Within DFT-HSE06, tetragonal AgBGeSe₄ (I4̄, tetragonal) is found to have a calculated band gap of 2.36 eV.

Within DFT-r2SCAN, monoclinic La₂Ir₂Ga (C2/c, monoclinic) is found to have an elastic constant (C11) of 142 GPa, an elastic constant (C12) of 88.5 GPa, an elastic constant (C13) of 83.7 GPa, an elastic constant (C22) of 136 GPa, an elastic constant (C23) of 88.8 GPa and an elastic constant (C33) of 146 GPa.

Within DFT-r2SCAN, orthorhombic DyCuS₂ (Pnma, orthorhombic) is found to have a volume of 20.6 Å³ per atom. When it is measured, the volume is 20.95 Å³/atom (diffraction).

Within PET-OMat-S (machine-learned potential), Pb3SnSe3Te (R3m) (-3% biaxial strain in the (0001) plane, other dimensions held) is found to have a lowest optical phonon at the zone centre (negative if imaginary) of 39.72 cm⁻¹.

orthorhombic Ag₃GaAl₂ (Pmmn, orthorhombic) was studied in DFT-r2SCAN, where its field gradient Vzz (Ga) equals -2.74 ×10²¹ V/m², its field gradient's asymmetry (Ga) equals 0.19, its quadrupole coupling size (Ga) equals 11.3 MHz, its highest NQR line (Ga) equals 5.69 MHz, its field gradient Vzz (Al) equals -1.25 ×10²¹ V/m² and its field gradient's asymmetry (Al) equals 0.35.

Within DFT-HSE06, monoclinic K₃Pb₂NpS₆ (C2/m, monoclinic) is found to have a calculated least direct gap of 1.43 eV.

Within DFT-r2SCAN, tetragonal TiRhAu₂ (P4/nmm, tetragonal) is found to have a mean Bader charge (Ti) of 1.56 e, a mean Bader charge (Rh) of -0.58 e and a mean Bader charge (Au) of -0.49 e.

Within r2SCAN+rVV10, rhombohedral La₂TeI₂ (R3̄m, rhombohedral) is found to have a colour CIELAB (L*) of 53, a colour CIELAB (a*) of 1, a colour CIELAB (b*) of 19 and a colour CIELAB (C*) of 19.

Within PBEsol+DMFT, tetragonal WRh₂Al (I4/mmm, tetragonal) (on the lattice of TaRh2Al) is found to have a largest lasting moment of a d shell in the paramagnet of 0.092 μB, a largest instantaneous moment of a d shell of 1.232 μB and a mass enhancement of the quasiparticles of 1.065.

tetragonal CaTi₂Pt₂ (I4/mmm, tetragonal) was studied in DFT-r2SCAN, where its states at Fermi level with spin-orbit coupling equals 0.53 per eV per atom and its cohesive energy with spin-orbit coupling equals 5.23 eV/atom.

Within DFT (LDA), Li3PTe4 (I-42m) (remark: without LO-TO splitting) is found to have a highest zone-center phonon of 412 cm⁻¹.

monoclinic Y₃Sc₅C₂N₂S₄ (Cm, monoclinic) was studied in DFT-r2SCAN, where its volume equals 16.2 Å³ per atom.

Be on c-BN(001) was studied in r2SCAN with HSE06 band edges (remark: this method failed its lab check), where its electron barrier equals 3.17 eV and its hole barrier equals 2.61 eV.

Within r2SCAN+rVV10 with HSE06 band edges, a 1T-PtTe₂(0001) contact on hexagonal WS₂(0001) (remark: this method failed a lab check: a barrier's change between two metals on one substrate) is found to have an electron barrier of 0.652 eV and a hole barrier of 0.852 eV.

The (011) surface of Na3InF6 (P21/c) was studied in DFT-r2SCAN, where its surface energy equals 0.48 J/m².

monoclinic RbBaVS₄ (P2₁/m, monoclinic) was studied in r2SCAN+rVV10, where its formation energy equals -1.63 eV per atom.

tetragonal Rb₂MnGeS₄ (I4̄2m, tetragonal) was studied in Hartree-Fock, where its magnetic moment equals 0.00 μB per atom.

Mg7CdO8 (Cmmm) was studied in DFT-r2SCAN, where its lowest optical phonon at the zone centre (negative if imaginary) equals 153.7 cm⁻¹, its mean lattice thermal conductivity at 300 K equals 12.63 W/(m K) and its mean lattice thermal conductivity at 300 K with a single isotope of each element equals 13.00 W/(m K).

orthorhombic Nb₂PtAl₃ (Cmmm, orthorhombic) (+1% biaxial strain in the (001) plane) was studied in DFT-r2SCAN, where its lowest optical phonon at the zone centre (negative if imaginary) equals 69.01 cm⁻¹.

the scheelite-type ZrGeO₄(001)/α-GaGeTe(0001) interface was studied in r2SCAN+rVV10, where its work of separation equals 0.289 J/m², its shortest distance across equals 3.35 Å and its interface dipole equals 0.0626 eV.

monoclinic Hf₂Bi (C2/m, monoclinic) was studied in DFT-r2SCAN, where its mean interband ε2 from 800 to 2500 nm equals 22.

Within DFT-r2SCAN, spinel MnSc₂S₄ is found to have a density of 3.04 g/cm³, an energy above competing phases of -14 meV/atom and a cohesive energy of 5.20 eV/atom. Experimentally, MnSc2S4 (Fd-3m) has a density of 3.03 g/cm³ (spinel).

orthorhombic Mg₂OS (Pmmn, orthorhombic) (at 600 K) was studied in DFT-r2SCAN, where its lattice thermal conductivity equals 4.4 W/(m K), its isotopically pure lattice thermal conductivity equals 4.4 W/(m K), its lattice thermal conductivity in 100 nm grains equals 3.8 W/(m K), its lattice thermal diffusivity equals 1.5 mm²/s, its isochoric heat capacity equals 2.83 MJ/(m³ K) and its heat capacity weighted anharmonic linewidth percent of frequency equals 4.3.

Within r2SCAN+U, monoclinic K₃NaPu₂O₆ (C2/c, monoclinic) is found to have a volume of 16.4 Å³ per atom.

Within r2SCAN+rVV10, triclinic C₁₆H₁₀Br₂F₄N₆O₂ (P1̄, triclinic) is found to have a quadrupole coupling size (Br) of 638 MHz and a highest NQR line (Br) of 320 MHz.

Within DFT-r2SCAN, tetragonal ZrTi₅Co₄ (P4/mmm, tetragonal) is found to have a states at the Fermi level per eV per atom of its element (Zr 4d) of 0.69, a states at the Fermi level per eV per atom of its element (Ti 3d) of 0.83 and a states at the Fermi level per eV per atom of its element (Co 3d) of 0.22.

In3AsO7 (C2221) was studied in DFT-r2SCAN, where its electron Frohlich coupling equals 1.43, its electron polaron binding equals 75 meV, its electron polaron mass equals 0.27 m_e, its hole Frohlich coupling equals 3.85, its hole polaron binding equals 215 meV and its mean longitudinal polar phonon equals 52 meV.

orthorhombic YMo₃B₇ (Pnma, orthorhombic) was studied in DFT-r2SCAN, where its resistivity times mean free path along worst axis equals 31.9 ×10⁻¹⁶ Ω m².

monoclinic Ca₂PtRhO₆ (C2/m, monoclinic) (at 600 K) was studied in DFT-r2SCAN, where its median speed (heat carriers along the best direction) equals 2.8 km/s and its median lifetime (heat carriers along the best direction) equals 3.9 ps.

Within r2SCAN shifted to the HSE06 gap+SOC, monoclinic CsUO₃Cl (P2₁/m, monoclinic) is found to have a refractive index at 589 nm (at 26° from c) of 1.81, a refractive index at 589 nm (at 11° from a) of 1.84 and a refractive index at 589 nm (along b) of 1.91.

Within DFT-r2SCAN, orthorhombic ZnAl₃ (Cmmm, orthorhombic) is found to have an electrons per atom (filled shells, Zn 3d) of 9.9, a band centre from the Fermi level (filled shells, Zn 3d) of -7.92 eV, an electrons per atom (filled shells, Al 3p) of 2.3 and a band centre from the Fermi level (filled shells, Al 3p) of -4.54 eV.

Within DFT-r2SCAN, monoclinic SrBiCuOSe₂ (P2₁/m, monoclinic) is found to have a rms displacement at 298 K (Cu, a) of 0.140 Å, a rms displacement at 298 K (Cu, b) of 0.149 Å, a rms displacement at 298 K (Cu, c) of 0.138 Å, a rms displacement at 298 K (O, a) of 0.102 Å, a rms displacement at 298 K (O, b) of 0.099 Å and a rms displacement at 298 K (O, c) of 0.106 Å.